formula; space group; case; functional; remark; result; lab value
Al₂IrRh; P4/mmm; -; PBEsol; -; "ρ0λ averaged over transport directions 17.69 10⁻¹⁶ Ω m²; resistivity–mean free path product in the basal plane 16.65 10⁻¹⁶ Ω m²; c-axis resistivity scaling figure of merit (ρ0λ) 20.23 10⁻¹⁶ Ω m²; isotropic Poisson ratio (VRH) 0.305; longitudinal sound speed in the polycrystalline material 5.794 km/s; S-wave velocity of the polycrystalline material 3.072 km/s"; -
Np3Os4Pt5; R3m; -; PBE; -; "crystallographic density Dx 18.66 g/cm^3; energy above the convex hull of competing phases 150 meV/atom; cohesive energy per atom 6.65 eV per atom; Fermi-level density of states 1.69 per eV per atom"; -
ordered MoAs₀.₅P₀.₅; P6̄m2; -; WC; -; "average DOS within approximately ±0.2 eV of the Fermi level 0.431 states/eV per atom; Fermi velocity averaged over the Fermi surface 5.696 10⁵ m/s"; -
BaMg2; P63/mmc; -; PET-OMAD-S (machine-learned potential); -; bulk modulus B 21 GPa; -
C₅H₁₁N; P2₁/c; -; r²SCAN+rVV10; -; magnetization M 0.00 μ_B/atom; -
TlHf2Se6; Immm; -; r²SCAN+rVV10; -; "width of the photon-energy range with indefinite permittivity 1.71 eV; C* value in CIELAB colour space 12; CIE 1976 lightness (L*) 68; a* (+ red, − green) 1; b* 12; minimum principal-axis plasma energy ħω_p,min 0.24 eV"; -
niobium (Nb); -; external pressure of 6 GPa; r2SCAN; -; cell volume per atom 17.5 Å3/atom; Nb (Im-3m) at ambient pressure: volume 18.56 Å³/atom (diffraction)
ordered YGa₀.₅In₀.₅N₂ (112̄0); R3̄m; film thickness 8.4 Å; PBEsol; -; calculated smallest valence-to-conduction band gap at the same k-point 0.797 eV; -
Na2PdSe2; Immm; -; r²SCAN+rVV10; -; magnetization M 0.00 μ_B/atom; -
GeMo₃; Pm3̄n; constrained to the V₃Ge lattice; PBEsol; -; "average nearest-neighbour interatomic distance 2.421 angstrom; Mo-site bond length averaged over the 14 nearest neighbours 2.733 angstrom"; -
Heusler InPd₂Ti; -; -; PBEsol+DMFT at 600 K with a fixed double counting, paramagnetic; -; "paramagnetic DMFT band gap 0.0 eV; m*/m_band (DMFT) 1.2; Sommerfeld constant per formula unit calculated within DMFT 10.4 mJ/(mol K²); maximum DMFT instantaneous local moment √⟨m_z²⟩ 1.63 Bohr magnetons; largest screened local moment along one axis from paramagnetic DMFT 0.3 Bohr magnetons"; -
ZrRe2; P63/mmc; neutral N interstitial, 36-atom cell; r2SCAN; -; largest host-atom relaxation distance 0.281 angstrom; -
As₄KNi₄Sr; Cmmm; -; r²SCAN+rVV10; -; cell volume per atom 18.5 Å3/atom; -
rock-salt LaAs; Fm-3m; -; PBE; -; cell volume per atom 29.7 Å3/atom; volume 28.72 Å³/atom (diffraction)
fluorite-type niobium dihydride; Fm3̄m; uniaxially strained by +1.2% along [001]; PBEsol; -; "resistivity–mean free path product in the basal plane 8.346 10⁻¹⁶ Ω m²; c-axis resistivity scaling figure of merit (ρ0λ) 7.650 10⁻¹⁶ Ω m²; strain energy Es 0.649 meV/atom; uniaxial stress (+ tensile, − compressive) 2.274 GPa"; -
LuCdAl; P63mc; -; r2SCAN; -; "crystallographic density Dx 8.02 g/cm^3; energy above the convex hull of competing phases 42 meV/atom; cohesive energy per atom 3.37 eV per atom; Fermi-level density of states 0.21 per eV per atom"; -
RhRu₉; P6̄m2; (0001)-plane biaxial strain: +2.4%; PBEsol; -; "average DOS within approximately ±0.2 eV of the Fermi level 0.885 states/eV per atom; strain energy Es 30.89 meV/atom; ⟨σ∥⟩ (tension positive) 14.81 GPa"; -
NaN3; R-3m; +1% uniaxial strain along [11-20]; HSE06@PBE; -; calculated band-gap energy 5.29 eV; -
barium ferrate (BaFeO₄); Pnma; -; r2SCAN; -; "crystallographic density Dx 4.69 g/cm^3; energy above the convex hull of competing phases -12 meV/atom; cohesive energy per atom 4.91 eV per atom"; -
RbS₂Y; R3̄m; -; PBEsol; -; "polycrystalline shear modulus in the Voigt-Reuss-Hill approximation 28.83 GPa; aggregate Young's modulus Y (VRH) 71.66 GPa; elastic stiffness coefficient c11 90.34 GPa; elastic stiffness coefficient c12 24.93 GPa; elastic stiffness coefficient c13 26.20 GPa"; -
Bi₂La₄O₁₀SSe₂; Pc; -; r2SCAN; -; cell volume per atom 18.1 Å3/atom; -
B2 ScRu; Pm-3m; -; PBEsol; without LO-TO splitting; highest Γ-point phonon frequency 220 cm-1; -
As₂Rb₂Ti; Ibam; -; r2SCAN; -; high-frequency dielectric constant ε∞ 7.85; -
Cu₂PbSnTe₃; Pnma; -; r²SCAN+rVV10; -; "lowest optical phonon frequency -14 cm-1; ω_max(Γ) with LO–TO splitting 231 cm-1"; -
B2 AuZn; -; -; r2SCAN; without LO-TO splitting; highest Γ-point phonon frequency 136 cm-1; -
CsFeH₃; P6₃/mmc; -; r2SCAN; -; "crystallographic density Dx 3.94 g/cm^3; energy above the convex hull of competing phases 52 meV/atom; cohesive energy per atom 2.57 eV per atom; Fermi-level density of states 0.31 per eV per atom"; -
O₄RuSe; C2/m; -; HSE06; -; calculated band-gap energy 2.24 eV; -
HfVMoC2; R3m; on the lattice of TiVMoC2; PBEsol; -; "average nearest-neighbour interatomic distance 2.071 angstrom; Hf-site bond length averaged over the 3 nearest neighbours 2.159 angstrom"; -
BeLiSb; P6₃mc; -; r²SCAN+rVV10; -; cell volume per atom 16.8 Å3/atom; volume 16.78 Å³/atom (diffraction)
CrInSe₆Sn₂; P3̄1m; -; r²SCAN+rVV10; -; heat of formation -0.53 eV per atom; -
fluorite-type strontium chloride; Fm3̄m; external pressure of 4.5 GPa; PBEsol; -; "lowest optical phonon frequency at Γ (imaginary shown as negative) 178.2 cm-1; lattice thermal conductivity at 300 K, averaged over x, y and z 6.027 W/m-K; average lattice thermal conductivity of the isotopically pure crystal at 300 K 6.112 W/m-K"; SrCl2 (Fm-3m) at ambient pressure: thermal conductivity 2.11 W/(m K) (ceramic, 300 K, hot-pressed, impure, corrected for 3 vol% TiO2 opacifier)
Cl₃PSe₄W₂; R3; -; r²SCAN+rVV10 with independent particles and HSE06's gap, where absorption reaches 1 per μm; -; photon energy at α = 1 × 10⁴ cm⁻¹ 2.04 eV; -